{"formula": "MgZn2Te3", "sg": "P3m1", "xc": "r2SCAN", "cell volume per atom [A^3/atom]": 30.2}
{"formula": "B13C2", "sg": "R-3m", "xc": "r2SCAN", "cell volume per atom [A^3/atom]": 7.4}
{"formula": "TiAu3Al", "sg": "Pm-3m", "xc": "r2SCAN", "cell volume per atom [A^3/atom]": 17.0}
{"formula": "TiIn2Sn", "sg": "P2/m", "xc": "r2SCAN", "cell volume per atom [A^3/atom]": 22.5}
{"formula": "Cs2KBi2Cl9", "sg": "P321", "xc": "r2SCAN+rVV10", "cell volume per atom [A^3/atom]": 32.6}
{"formula": "ordered PtSe1.2Te0.8", "sg": "P-3m1", "case": "+1.5% uniaxial strain along [1-100]", "xc": "rVV10", "cell volume per atom [A^3/atom]": 23.6}
{"formula": "PbZrN2", "sg": "I-42d", "xc": "PET-MAD-S 1.6 (machine-learned potential)", "cell volume per atom [A^3/atom]": 18.3}
{"formula": "PbSnS2", "sg": "R-3m", "case": "+0.5% biaxial strain in the (0001) plane", "xc": "CHGNet 0.3.0 (machine-learned potential)", "cell volume per atom [A^3/atom]": 26.1}
{"formula": "TiMo3CN", "sg": "Imm2", "xc": "PBEsol", "cell volume per atom [A^3/atom]": 11.9}
{"formula": "Y6Co2Al", "sg": "Immm", "xc": "r2SCAN", "cell volume per atom [A^3/atom]": 25.2}
{"formula": "V3P", "sg": "I-4", "xc": "r2SCAN", "cell volume per atom [A^3/atom]": 12.7}
{"formula": "RbBa2NpS5", "sg": "Immm", "xc": "r2SCAN+rVV10", "cell volume per atom [A^3/atom]": 31.6}
{"formula": "Zr5Sn", "sg": "Cmmm", "xc": "SOGGA11", "cell volume per atom [A^3/atom]": 23.2}
{"formula": "C21H40N8O11", "sg": "P1", "xc": "r2SCAN+rVV10", "cell volume per atom [A^3/atom]": 8.3}
{"formula": "EuAsO2Br", "sg": "P21/m", "xc": "r2SCAN", "cell volume per atom [A^3/atom]": 20.6}
{"formula": "Cd3Sb2O8", "sg": "C2/c", "xc": "r2SCAN", "cell volume per atom [A^3/atom]": 13.0}
{"formula": "Y2FeNi2", "sg": "Immm", "xc": "r2SCAN", "cell volume per atom [A^3/atom]": 18.2}
{"formula": "ordered Ag7In0.5Al0.5", "sg": "Amm2", "xc": "r2SCAN", "cell volume per atom [A^3/atom]": 17.4}
{"formula": "RbI2", "sg": "I4/mmm", "xc": "WC", "cell volume per atom [A^3/atom]": 48.4}
{"formula": "Sc12ZnAl3", "sg": "P4/mmm", "xc": "r2SCAN", "cell volume per atom [A^3/atom]": 21.7}
{"formula": "L12 Fe3Ga", "sg": "Pm-3m", "case": "+2% biaxial strain in the (001) plane", "xc": "LDA", "cell volume per atom [A^3/atom]": 11.3, "measured": "unstrained Fe3Ga (Pm-3m): volume 12.45 Å³/atom (diffraction)"}
{"formula": "Ni2PdAuSn2", "sg": "P4/nmm", "xc": "r2SCAN", "cell volume per atom [A^3/atom]": 16.6}
{"formula": "Fr2LiHoBr6", "sg": "Fm-3m", "xc": "r2SCAN+rVV10", "cell volume per atom [A^3/atom]": 33.2}
{"formula": "Ca3CdO4", "sg": "Pmmm", "xc": "r2SCAN", "cell volume per atom [A^3/atom]": 13.5}